First-principles data

When Sr2Ta2O7 [Cmcm] (at 10 GPa) is calculated with r2SCAN+SOC, the average volume per atom is 13 Å3/atom. In experiments on Sr2Ta2O7 (Cmc21) at ambient pressure, the volume is 13.84 Å³/atom (diffraction).
We ran r²SCAN on tetragonal Ti2Fe2IrPdAl2 [P-4m2] and found that its average volume per atom is 13 Å3/atom.
When tetragonal CaY2Mg5 [I4/mmm] is calculated with r²SCAN, the average volume per atom is 27 Å3/atom.
We ran r²SCAN on tetragonal AlN [P4_2/mnm] and found that its average volume per atom is 11 Å3/atom. As measured, AlN (P63mc) has a volume of 10.43 Å³/atom (diffraction).
When CaPd2P2 [I4/mmm] is calculated with r²SCAN, the average volume per atom is 17 Å3/atom.
We ran r²SCAN on orthorhombic CoAsP [Pmn2_1] and found that its average volume per atom is 14 Å3/atom.
We ran r²SCAN on orthorhombic Mn3Nb7O14 [Cmcm] and found that its average volume per atom is 12 Å3/atom.
When Mg3MoN3 [Cmcm] (+0.8% biaxial strain in the (001) plane) is calculated with GGA-PBEsol, the average volume per atom is 12 Å3/atom.
We ran r²SCAN on cubic Au6BBi2 [Fm-3m] and found that its average volume per atom is 19 Å3/atom.
When Cu2HgPbS4 [I-42m] (at 4 GPa) is calculated with r2SCAN+SOC, the average volume per atom is 21 Å3/atom.
We ran PET-OMat-S (machine-learned potential) on AgFe4MnSe8 [F-43m] (remark: not the ground state) and found that its average volume per atom is 20 Å3/atom.
We ran SevenNet-0 (machine-learned potential) on NiPdSn8 [C222] and found that its average volume per atom is 24 Å3/atom.
When monoclinic LuSc2S4 [C2/m] is calculated with GGA-PBEsol, the average volume per atom is 20 Å3/atom.
We ran AM05 on Li2MgCl4 [Cmmm] and found that its average volume per atom is 20 Å3/atom.
When monoclinic C6Cl2N2S4 [P2_1/c] (at 2 GPa) is calculated with r2SCAN+D3(BJ), the average volume per atom is 15 Å3/atom. As measured, C6Cl2N2S4 (P21/c) at ambient pressure has a volume of 16.90 Å³/atom (293 K, diffraction).
We ran AM05 on hexagonal BaCuAs [P-6m2] and found that its average volume per atom is 24 Å3/atom.
When tetragonal VO2 [P4/mnc] is calculated with r2SCAN+U, the average volume per atom is 11 Å3/atom. Experimentally, VO2 (P21/c) has a volume of 9.79 Å³/atom (diffraction).
We ran r²SCAN on Ba5CaAu4 [C2/m] and found that its average volume per atom is 42 Å3/atom.
When hexagonal perovskite Ba5Ta4O15 (-1.6% uniaxial strain along [1-100]) is calculated with GGA-PBEsol, the average volume per atom is 14 Å3/atom. Experiment gives unstrained Ba5Ta4O15 (P-3m1) a volume of 14.29 Å³/atom (298 K, diffraction).
When cubic Mg16Al13 [I-43m] is calculated with r²SCAN, the average volume per atom is 20 Å3/atom.
When orthorhombic Nb2MoAl [Ama2] is calculated with GGA-PBEsol, the average volume per atom is 16 Å3/atom.
We ran r²SCAN on orthorhombic ZrZnAl4 [Cmmm] and found that its average volume per atom is 17 Å3/atom.
We ran HSE03 on Al2BAs3 [Imm2] and found that its average volume per atom is 20 Å3/atom.
We ran GGA-PBEsol on monoclinic SrCaGe2Se4 [P2/m] (+2.4% biaxial strain in the (001) plane) and found that its average volume per atom is 25 Å3/atom.
When monoclinic Ba6AuZn2N [P2_1/c] is calculated with r²SCAN, the average volume per atom is 38 Å3/atom.
We ran r²SCAN on hexagonal AlB2N3 [P6_3mc] (at 4 GPa) and found that its average volume per atom is 7 Å3/atom.
When monoclinic CuAgIn2S3Te [Cm] is calculated with r²SCAN, the average volume per atom is 25 Å3/atom.
We ran r2SCAN+U+rVV10 on TiCl3 [P31] and found that its average volume per atom is 24 Å3/atom. As measured, TiCl3 (R-3) has a volume of 24.04 Å³/atom (diffraction).
We ran r2SCAN+rVV10 on La5Bi4Se [Immm] and found that its average volume per atom is 35 Å3/atom.
We ran PET-OMat-S (machine-learned potential) on TaTi3CN [Cm] and found that its average volume per atom is 13 Å3/atom.
When orthorhombic La3B2N4 [Immm] is calculated with r²SCAN, the average volume per atom is 14 Å3/atom.
We ran r²SCAN on La3Fe2Ge2N3 [I4/mmm] and found that its average volume per atom is 17 Å3/atom.